Simulation summary

With HSE06, we obtain for GdScO3 [Pnma] (remark: without scattering by spins) a HSE06 lattice thermal conductivity in the a direction at room temperature from the phonon BTE of 3.74 W/(m·K), a κph,b (300 K, HSE06 BTE) of 3.60 W/(m·K), a c-axis lattice thermal conductivity at room temperature from the Boltzmann transport equation with HSE06 of 4.17 W/(m·K), a mean phonon thermal conductivity κph at room temperature for isotopically pure material (Boltzmann transport, HSE06) of 3.86 W/(m·K) and a HSE06 BTE lattice thermal conductivity κL in the best-conducting direction at room temperature of 4.17 W/(m·K). In the lab, GdScO3 (Pnma) shows a thermal conductivity of 3.5 W/(m K) (350 K, 3-omega).
With r2SCAN+rVV10, we obtain for Cs2NaBi [P6_3/mmc] (at 300 K) a lattice contribution to the thermal conductivity of 0.65 W/(m·K), an isotopically pure lattice thermal conductivity of 0.65 W/(m·K), a κL at 100 nm grain size of 0.54 W/(m·K), a lattice contribution to the thermal diffusivity of 0.73 mm²/s, a CV per unit volume of 0.88 MJ/(m³ K) and an anharmonic phonon line width in % of frequency (heat-capacity-weighted average) of 2.9.
With PET-MAD-S 1.6 (machine-learned potential), we obtain for V5Ru [Cmmm] a G_VRH of 57.50 GPa, an aggregate Young's modulus Y (VRH) of 153.8 GPa, a Poisson's ratio νH in the Hill approximation of 0.337, an aggregate compressional wave velocity VP of 5.608 km/s, a polycrystalline transverse sound velocity of 2.779 km/s and a Debye temperature from elastic constants of 392.7 K.
With r²SCAN, we obtain for LiLu(CN2)2 [Pbcn] a cell volume per atom of 13 A^3/atom.
Calculations on Y7CmSi8O28 [P1] with r²SCAN yield a density of 4.48 g cm⁻³, a signed distance to the hull of all other phases (positive above) of 8 meV per atom and an atomization energy per atom of 6.88 eV atom⁻¹.
Calculations on ScNi9Al2 [P4/mmm] with r²SCAN yield an average Bader charge of Sc of 1.50 e, an average Bader charge of Ni of -0.62 e and an average Bader charge of Al of 2.02 e.
With r²SCAN, we obtain for LiAgZrSe3 [P2_1/m] a Zr-site Vzz of 4.92 ×10²¹ V/m², a zirconium electric field gradient (EFG) asymmetry parameter of 0.35, an abs(CQ) for Zr of 20.9 MHz and a highest-frequency Zr NQR line of 6.14 MHz.
With PBEsol, we obtain for chalcostibite CuSbS2 [Pnma] (+2.4% uniaxial strain along [100]) a ΔE vs. the undeformed cell of 3.405 meV per atom and an axial stress under uniaxial loading (tensile positive) of 2.276 GPa.
Calculations on ordered ZnMnS1.5Te0.5 [Pm] with HSEsol yield a cell volume per atom of 21 A^3/atom.
Calculations on amorphous Al61Si21La18 oxynitride with 40% N with r2SCAN+rVV10 (remark: a learned potential made the glass) yield a density of 3.874 g cm⁻³, an elastic modulus (E) of 145.781 GPa, an avg. CN of cations of 4.690, an average bond length of 2.012 Å and a formation energy per atom (E_form) of -2.482 eV atom⁻¹.
With r²SCAN, we obtain for CaMgSn [P-62m] an rms displacement of Ca along c at 298 K of 0.102 Å, an rms displacement of Ca perpendicular to c at 298 K of 0.105 Å, an rms displacement of Mg along c at 298 K of 0.115 Å, an rms displacement of Mg perpendicular to c at 298 K of 0.105 Å, an rms displacement of Sn along c at 298 K of 0.091 Å and an rms displacement of Sn perpendicular to c at 298 K of 0.093 Å.
Calculations on a-Fe0.6P0.25Ni0.15 with r²SCAN (remark: a learned potential made the glass; this method failed its lab check) yield a κL(300 K) of 0.82 W/(m·K).